r2SCAN+rVV10 gives Au_V in MgVO3 (magnesium vanadium oxide) in Cmcm, no. 63 (25% Au) a total magnetization of the cell of 2 μ_B and a maximum spin magnetic moment on a single atom of 0.741 μ_B.

PET-OMAD-S (machine-learned potential) predicts that NiAs-type IrSb has a modulus of rigidity (Hill average) of 64.53 GPa, a VRH-averaged elastic modulus E of 171.8 GPa, a C11 of 232.2 GPa, a C12 of 138.7 GPa, a C13 of 115.8 GPa and a C33 of 333.1 GPa.

r2SCAN+U+rVV10 predicts that CuCo2Cl6 in C2/c has a critical temperature for antiferromagnetic order of 39 K, a mean-field ordering temperature of 69 K, a Weiss temperature of -49 K, a spin-wave bandwidth of 38 meV, a maximum spin-wave velocity of 4.4 km/s and a lowest magnon propagation speed of 2.9 km/s.

r2SCAN with HSE06 band edges predicts that Ti_Sc in ScTiSbO6 in P-31c, no. 163 has a ZPL for capture of a valence-band hole (initial charge state 0) of 3.48 eV, a reorganisation energy λ for hole capture by a centre of charge 0 of 0.72 eV, an avg. phonon energy (h⁺ capture at q = 0) of 80 meV, a S (Huang–Rhys, lower bound) for h⁺ capture at q = 0 of 9.0, a classical hole capture barrier from the configuration coordinate diagram (initial charge 0) of 2.67 eV and a luminescence band maximum for radiative capture of a hole by the defect with charge 0 of 2.77 eV.

r2SCAN+SOC gives MgMnSb (magnesium manganese antimonide) in Pnma, no. 62 a magnetocrystalline anisotropy K of 0.19 MJ/m³ and an E_MAE of 0.076 meV per magnetic atom.

optPBE-vdW predicts that orthorhombic Ti3Sn (remark: doubtful: it includes the strain energy of another functional's geometry) has a heat of formation of -0.3 eV per atom.

r²SCAN predicts that intermetallic TiTaFeRu in P4mm, no. 99 has a net spin moment of 0.2 μB per atom.

r2SCAN+rVV10 gives Li2PbCeBr8 (lithium lead cerium bromide) in P-1, no. 2 a per-atom electron population of the occupied Pb(6s) states of 2.0, a centroid of the occupied Pb 6s PDOS (E_VBM = 0) of -6.35 eV, a per-atom electron population of the occupied Pb(6p) states of 1.3, a per-atom electron population of the occupied Ce(5d) states of 2.0, a per-atom electron population of the occupied Ce(4f) states of 1.0 and a centroid of the occupied Ce 4f PDOS (E_VBM = 0) of -1.18 eV.

r²SCAN predicts that La2Ru3Si5 in Ibam has a bare conduction-electron plasma energy Ep of 1.81 eV, a lowest of the three principal unscreened plasma energies of 1.43 eV, a position of the lowest plasmon resonance of 16.22 eV, a fraction of incident sunlight absorbed by an opaque specimen of 51 %, a fraction of daylight transmitted by a 10-nm-thick film of 28 % and a hyperbolic window width of 0.00 eV.

B3LYP predicts that chalcopyrite CuAlS2 in I-42d, no. 122 has a calculated smallest direct band-gap energy Eg,dir of 3.36 eV. Experiment gives it a band gap of 3.55 eV (as the free exciton's energy, at 10 or 77 K, by photoluminescence, on a single crystal).

r²SCAN predicts that Pd15Cu4In in P4/mmm has a Bader volume averaged over Pd sites of 15.4 Å3, a Bader volume averaged over Cu sites of 11.2 Å3 and a Bader volume averaged over In sites of 14.2 Å3.

r2SCAN+SOC predicts that AgMnSe2 (silver manganese selenide) in P-3m1, no. 164 has a mL(Ag) with spins along the c direction of 0.006 μ_B and a μ_orb of Ag (spins ∥ a) of 0.006 μ_B.

r²SCAN gives TmN (thulium nitride) in Fm-3m, no. 225 a Tm RMS displacement per axis at 0 K of 0.028 Å and a N RMS displacement per axis at 0 K of 0.054 Å.

r2SCAN+rVV10 gives amorphous Si59Ca18P17Al6 oxide (remark: a learned potential made the glass) a ρ of 2.50 g/cm3.

HSE06 predicts that CaCo2Cl6 (calcium cobalt chloride) in C2/m, no. 12 has a calculated band gap of 4.5 eV.

r²SCAN gives V3Fe4Al in Pmmm a mean Bader effective charge QB of V of 0.84 e, a mean Bader effective charge QB of Fe of -0.97 e and a mean Bader effective charge QB of Al of 1.35 e.

r2SCAN+rVV10 with HSE06 band edges predicts that Se on Hg's site in MgHgSe2 in P-4m2 (in the growth that favours it most) has a defect formation energy of the +2 charge state for EF at the valence band edge of 0.64 eV, a defect formation energy of the +1 charge state for EF at the valence band edge of 0.99 eV, a defect formation energy of the 0 charge state for EF at the valence band edge of 1.52 eV, a defect formation energy of the -1 charge state for EF at the valence band edge of 3.03 eV and a defect formation energy of the -2 charge state for EF at the valence band edge of 4.31 eV.

r²SCAN predicts that intermetallic MgPd2Al in P4/mmm, no. 123 has a heat of formation of -0.8 eV per atom.

HSEsol gives CuAu-ordered In0.5Ga0.5Sb a heat of formation of -0.2 eV per atom.

r2SCAN+rVV10 with HSE06 band edges gives a RuO2(110)/PtGeSe(010) Schottky contact (remark: this method failed a lab check: a barrier's change between two metals on one substrate) an Ec − EF at the interface of 0.56 eV and an EF − Ev at the interface of 0.33 eV.

revTPSS predicts that ordered Sn0.5Ge0.5 in P3m1, no. 156 (+1.5% biaxial strain in the (11-20) plane, other dimensions held) has a ΔE vs. the undeformed cell of 4.944 meV/atom and a mean biaxial stress (tension positive) of 1.781 GPa.

r2SCAN+rVV10 gives LiTl2BSe4 in I-4, no. 82 a nearest-neighbour B–Se distance of 2.06 Å, a nearest-neighbour Li–Se distance of 2.62 Å and a nearest-neighbour Tl–Se distance of 2.72 Å.

r2SCAN+D3(BJ) gives neutral V_Al (site 1 of 2) in dhcp Al (36-atom cell, from the pure elements) (remark: doubtful: it includes the strain energy of another functional's geometry) a formation energy of 1.0 eV.

PBEsol gives intermetallic MnAl in Pm-3m, no. 221 (-0.75% uniaxial strain along [111]) a volume of 12 Å³ per atom.